Calculations on B3 MgTe with first-order quasi-harmonic phonons in HSE06 (with r²SCAN's k-mesh correction) yield a coefficient of linear thermal expansion α_L at room temperature, averaged over directions (HSE06 hybrid functional) of 5.8 ppm/K, a mean α_L (HSE06, 300–1000 K) of 6.4 ppm/K, an average Grüneisen parameter at room temperature (HSE06) of 0.55, a thermal pressure coefficient γ_V at room temperature calculated with HSE06 of 0.64 MPa/K, a K_R (300 K, HSE06) of 36.2 GPa and an isobaric molar heat capacity at room temperature using the HSE06 hybrid functional of 47.0 J/(mol K).

With first-order quasi-harmonic phonons in HSE06 (with r²SCAN's k-mesh correction), we obtain for orthorhombic Ca2Si [Pnma] a coefficient of linear thermal expansion α_L at room temperature, averaged over directions (HSE06 hybrid functional) of 15.1 ppm/K, a mean α_L (HSE06, 300–1000 K) of 15.8 ppm/K, an average Grüneisen parameter at room temperature (HSE06) of 1.21, a thermal pressure coefficient γ_V at room temperature calculated with HSE06 of 1.69 MPa/K, a K_R (300 K, HSE06) of 36.4 GPa and an isobaric molar heat capacity at room temperature using the HSE06 hybrid functional of 71.4 J/(mol K).

Calculations on NbBO4 [I41/amd] with first-order quasi-harmonic phonons in HSE06 (with r²SCAN's k-mesh correction) yield a coefficient of linear thermal expansion α_L at room temperature, averaged over directions (HSE06 hybrid functional) of 3.3 ppm/K, a mean α_L (HSE06, 300–1000 K) of 4.7 ppm/K, an average Grüneisen parameter at room temperature (HSE06) of 0.96, a thermal pressure coefficient γ_V at room temperature calculated with HSE06 of 2.65 MPa/K, a K_R (300 K, HSE06) of 268.7 GPa and an isobaric molar heat capacity at room temperature using the HSE06 hybrid functional of 88.8 J/(mol K).

Calculations on monoclinic AlNbO4 [C2/m] with first-order quasi-harmonic phonons in HSE06 (with r²SCAN's k-mesh correction) yield a coefficient of linear thermal expansion α_L at room temperature, averaged over directions (HSE06 hybrid functional) of 3.6 ppm/K, a mean α_L (HSE06, 300–1000 K) of 5.0 ppm/K, an average Grüneisen parameter at room temperature (HSE06) of 0.83, a thermal pressure coefficient γ_V at room temperature calculated with HSE06 of 2.04 MPa/K, a K_R (300 K, HSE06) of 189.6 GPa and an isobaric molar heat capacity at room temperature using the HSE06 hybrid functional of 105.0 J/(mol K). Experimentally, it has a heat capacity of 98.88 J/(mol K) (polycrystal, 273 K, DSC).

Calculations on Ba26LuO26N [Fm-3m] with first-order quasi-harmonic phonons in HSE06 (with r²SCAN's k-mesh correction) yield a coefficient of linear thermal expansion α_L at room temperature, averaged over directions (HSE06 hybrid functional) of 16.4 ppm/K, a mean α_L (HSE06, 300–1000 K) of 16.9 ppm/K, an average Grüneisen parameter at room temperature (HSE06) of 1.96, a thermal pressure coefficient γ_V at room temperature calculated with HSE06 of 3.62 MPa/K, a K_R (300 K, HSE06) of 70.5 GPa and an isobaric molar heat capacity at room temperature using the HSE06 hybrid functional of 1296 J/(mol K).

With first-order quasi-harmonic phonons in HSE06 (with r²SCAN's k-mesh correction), we obtain for double perovskite La2MgO6Ti a coefficient of linear thermal expansion α_L at room temperature, averaged over directions (HSE06 hybrid functional) of 8.5 ppm/K, a mean α_L (HSE06, 300–1000 K) of 9.9 ppm/K, an average Grüneisen parameter at room temperature (HSE06) of 1.43, a thermal pressure coefficient γ_V at room temperature calculated with HSE06 of 3.85 MPa/K, a K_R (300 K, HSE06) of 149.4 GPa and an isobaric molar heat capacity at room temperature using the HSE06 hybrid functional of 201 J/(mol K).

Calculations on CLa2N10Si6Th [Cmm2] with first-order quasi-harmonic phonons in HSE06 (with r²SCAN's k-mesh correction) yield a coefficient of linear thermal expansion α_L at room temperature, averaged over directions (HSE06 hybrid functional) of 3.3 ppm/K, a mean α_L (HSE06, 300–1000 K) of 4.6 ppm/K, an average Grüneisen parameter at room temperature (HSE06) of 0.75, a thermal pressure coefficient γ_V at room temperature calculated with HSE06 of 1.55 MPa/K, a K_R (300 K, HSE06) of 154.9 GPa and an isobaric molar heat capacity at room temperature using the HSE06 hybrid functional of 316 J/(mol K).

With first-order quasi-harmonic phonons in HSE06 (with r²SCAN's k-mesh correction), we obtain for TaN [P-62m] a coefficient of linear thermal expansion α_L at room temperature, averaged over directions (HSE06 hybrid functional) of 3.8 ppm/K, a mean α_L (HSE06, 300–1000 K) of 4.9 ppm/K, an average Grüneisen parameter at room temperature (HSE06) of 1.46, a thermal pressure coefficient γ_V at room temperature calculated with HSE06 of 3.81 MPa/K, a K_R (300 K, HSE06) of 329.1 GPa and an isobaric molar heat capacity at room temperature using the HSE06 hybrid functional of 35.8 J/(mol K). As measured, it has a linear thermal expansion coefficient of 3.2 10⁻⁶/K (ε, hexagonal), a bulk modulus of 288 GPa (powder, synchrotron X-ray diffraction in a diamond anvil cell) and a heat capacity of 41 J/(mol K) (ε, hexagonal).

Calculations on Mo2O7Sr [P21/c] with first-order quasi-harmonic phonons in HSE06 (with r²SCAN's k-mesh correction) yield a coefficient of linear thermal expansion α_L at room temperature, averaged over directions (HSE06 hybrid functional) of 37.3 ppm/K, an average Grüneisen parameter at room temperature (HSE06) of 0.76, a thermal pressure coefficient γ_V at room temperature calculated with HSE06 of 1.38 MPa/K, an isobaric molar heat capacity at room temperature using the HSE06 hybrid functional of 191 J/(mol K), a quasi-harmonic atomic volume at room temperature (HSE06) of 17.48 Å³/atom and a proportion of the positive thermal expansion contribution cancelled by negative-Grüneisen phonons at room temperature in HSE06 of 6 %.

Calculations on delafossite CuGaO2 [R-3m] with first-order quasi-harmonic phonons in HSE06 (with r²SCAN's k-mesh correction) yield a coefficient of linear thermal expansion α_L at room temperature, averaged over directions (HSE06 hybrid functional) of 7.0 ppm/K, a mean α_L (HSE06, 300–1000 K) of 8.5 ppm/K, an average Grüneisen parameter at room temperature (HSE06) of 1.14, a thermal pressure coefficient γ_V at room temperature calculated with HSE06 of 3.30 MPa/K, a K_R (300 K, HSE06) of 156.2 GPa and an isobaric molar heat capacity at room temperature using the HSE06 hybrid functional of 78.0 J/(mol K). Measurements on CuGaO2 (R-3m) find a bulk modulus of 202 GPa (delafossite, powder).

Calculations on C2CaRu2 [Fddd] with first-order quasi-harmonic phonons in HSE06 (with r²SCAN's k-mesh correction) yield a coefficient of linear thermal expansion α_L at room temperature, averaged over directions (HSE06 hybrid functional) of 5.3 ppm/K, a mean α_L (HSE06, 300–1000 K) of 6.3 ppm/K, an average Grüneisen parameter at room temperature (HSE06) of 1.34, a thermal pressure coefficient γ_V at room temperature calculated with HSE06 of 3.32 MPa/K, a K_R (300 K, HSE06) of 206.6 GPa and an isobaric molar heat capacity at room temperature using the HSE06 hybrid functional of 99.5 J/(mol K).

With first-order quasi-harmonic phonons in HSE06 (with r²SCAN's k-mesh correction), we obtain for sapphire (Al2O3) a coefficient of linear thermal expansion α_L at room temperature, averaged over directions (HSE06 hybrid functional) of 5.6 ppm/K, a mean α_L (HSE06, 300–1000 K) of 7.6 ppm/K, an average Grüneisen parameter at room temperature (HSE06) of 1.35, a thermal pressure coefficient γ_V at room temperature calculated with HSE06 of 4.17 MPa/K, a K_R (300 K, HSE06) of 248.4 GPa and an isobaric molar heat capacity at room temperature using the HSE06 hybrid functional of 80.0 J/(mol K). As measured, it has a linear thermal expansion coefficient of 8.3 10⁻⁶/K (α, 298 to 1273 K), a Grüneisen parameter of 1.32 (corundum, 298 K), a bulk modulus of 251 GPa (trigonal, polycrystal, 293 K) and a heat capacity of 79 J/(mol K) (corundum, 300 K).

With first-order quasi-harmonic phonons in HSE06 (with r²SCAN's k-mesh correction), we obtain for BaY4Si5O17 [P21/m] a coefficient of linear thermal expansion α_L at room temperature, averaged over directions (HSE06 hybrid functional) of 3.0 ppm/K, a mean α_L (HSE06, 300–1000 K) of 4.2 ppm/K, an average Grüneisen parameter at room temperature (HSE06) of 0.48, a thermal pressure coefficient γ_V at room temperature calculated with HSE06 of 1.03 MPa/K, a K_R (300 K, HSE06) of 111.8 GPa and an isobaric molar heat capacity at room temperature using the HSE06 hybrid functional of 464 J/(mol K).

Calculations on rock-salt BaO [Fm-3m] with first-order quasi-harmonic phonons in HSE06 (with r²SCAN's k-mesh correction) yield a coefficient of linear thermal expansion α_L at room temperature, averaged over directions (HSE06 hybrid functional) of 17.3 ppm/K, a mean α_L (HSE06, 300–1000 K) of 17.8 ppm/K, an average Grüneisen parameter at room temperature (HSE06) of 2.09, a thermal pressure coefficient γ_V at room temperature calculated with HSE06 of 3.84 MPa/K, a K_R (300 K, HSE06) of 70.6 GPa and an isobaric molar heat capacity at room temperature using the HSE06 hybrid functional of 48.6 J/(mol K). In the lab, it shows a linear thermal expansion coefficient of 17.8 10⁻⁶/K (B1, 293 to 1148 K), a Grüneisen parameter of 1.56, a bulk modulus of 69 GPa (NaCl type) and a heat capacity of 47.8 J/(mol K) (298 K).